DFT results

Q: What does DFT-LDA give for Mg5 Ni3 O8 (R-3m, rhombohedral) (↑↑↓ spin order)?
A: The calculated band gap is 0.6 eV.

Q: What does HSE06 hybrid DFT give for O1 S2 Y2 (Pnma, orthorhombic)?
A: The calculated band gap is 2.4 eV.

Task: estimate the HSE06 hybrid DFT result for Na3 S6 Sn2 U1 (C2/m, monoclinic).
Answer: calculated band gap 1.6 eV

Task: estimate the HSE06 hybrid DFT result for Gd2 O7 V2 (P-1, triclinic).
Answer: calculated band gap 2.7 eV

Task: estimate the HSE06 hybrid DFT result for PmLuSe3 (Cmcm) (remark: 4f levels left out).
Answer: calculated band gap 1.1 eV

Q: What does DFT (PBEsol) give for Hf3 N1 O1 (R3m, rhombohedral) (in the unit cell of Hf<sub>3</sub>CN)?
A: The calculated band gap is 0.0 eV.

Task: estimate the HSE06 hybrid DFT result for B1 Ge1 La1 O5 (P3<sub>1</sub>, trigonal).
Answer: calculated band gap 6.1 eV

Q: What does HSE06+D3(BJ) give for C18H10Cl2O2S2 (P-1)?
A: The calculated band gap is 2.0 eV.
In experiments on C18H10Cl2O2S2 (P-1), the optical gap is 2.08 eV (295 K, optical spectroscopy).

Task: estimate the HSE06 hybrid DFT result for Be2 Bi3 Ge2 P1 (C2, monoclinic).
Answer: calculated band gap 0.3 eV

Q: What does HSE06 hybrid DFT give for the (11-20) face of Al3 Cu2 (P-3m1, trigonal) (4.1 Å thick)?
A: The calculated band gap is 0.0 eV.

Task: estimate the DD-r2SCANH with spin-orbit coupling result for Ba1 Cu1 S3 Sc1 (Cmcm, orthorhombic).
Answer: calculated band gap 2.0 eV
In experiments on it, the band gap is 2.06 eV (powder, diffuse reflection spectroscopy).

Q: What does r2SCAN meta-GGA give for B1 Ca1 O3 (P1, triclinic)?
A: The calculated band gap is 4.6 eV.

Q: What does DD-PBE0 give for Cd1 S2 Te3 Zn4 (Cm, monoclinic)?
A: The calculated band gap is 1.8 eV.

Q: What does DFT-LDA give for Ge6 Si5 Sn1 (C222, orthorhombic)?
A: The calculated band gap is 0.3 eV.

Task: estimate the r2SCAN meta-GGA result for Zr2Rh6B (Fm-3m).
Answer: calculated band gap 0.0 eV

Q: What does DD-r2SCANH give for PbCd3Se3S (Cm)?
A: The calculated band gap is 2.2 eV.

Task: estimate the GW (G0W0 from r2SCAN) result for Al7GaP3As4Sb (Pm).
Answer: calculated band gap 1.5 eV

Q: What does HSE06 hybrid DFT give for Pu2F5 (C2/c)?
A: The calculated band gap is 1.5 eV.

Task: estimate the HISS+SOC result for C<sub>8</sub>H<sub>21</sub>NO<sub>4</sub>Se (P-1, triclinic) (in the unit cell of C<sub>8</sub>H<sub>21</sub>NO<sub>4</sub>S).
Answer: calculated band gap 6.9 eV

Q: What does HSE06 hybrid DFT give for Ca1 P2 Sn2 (P6<sub>3</sub>/mmc, hexagonal)?
A: The calculated band gap is 0.8 eV.

Task: estimate the mTASK result for Ga2 Pt2 Rh1 (P-3m1, trigonal).
Answer: calculated band gap 0.0 eV

Task: estimate the r2SCAN meta-GGA result for Cu2 F6 H3 (C2/c, monoclinic).
Answer: calculated band gap 0.2 eV

Q: What does HSE06 hybrid DFT give for AgMgPO4 (I-4)?
A: The calculated band gap is 4.2 eV.

Task: estimate the HSE06 hybrid DFT result for Ge1 O4 Sn1 (Cmmm, orthorhombic).
Answer: calculated band gap 3.0 eV

Task: estimate the HSE06 hybrid DFT result for Mg1 O8 P2 Sn1 (C2/m, monoclinic).
Answer: calculated band gap 5.1 eV

Q: What does r2SCAN+rVV10 give for Ca1 Tb2 Te4 (P2/m, monoclinic) (remark: 4f levels left out)?
A: The calculated band gap is 0.8 eV.

Q: What does r2SCAN meta-GGA give for C1 Sc6 Sn2 (P-3m1, trigonal)?
A: The calculated band gap is 0.0 eV.

Task: estimate the DD-PBE0 result for C<sub>14</sub>H<sub>14</sub>Cl<sub>2</sub>HgN<sub>2</sub>O (P-1, triclinic).
Answer: calculated band gap 4.0 eV

Q: What does r2SCAN+rVV10 give for K2 Li2 Se1 Te1 (P4mm, tetragonal)?
A: The calculated band gap is 3.0 eV.

Task: estimate the HSE06 hybrid DFT result for Zr2As (I4/mmm).
Answer: calculated band gap 0.0 eV

Task: estimate the HSE06 hybrid DFT result for KAgZrSeS2 (P21/m).
Answer: calculated band gap 1.1 eV

Task: estimate the HSE06 hybrid DFT result for TaCoIrNi (Pmmm).
Answer: calculated band gap 0.0 eV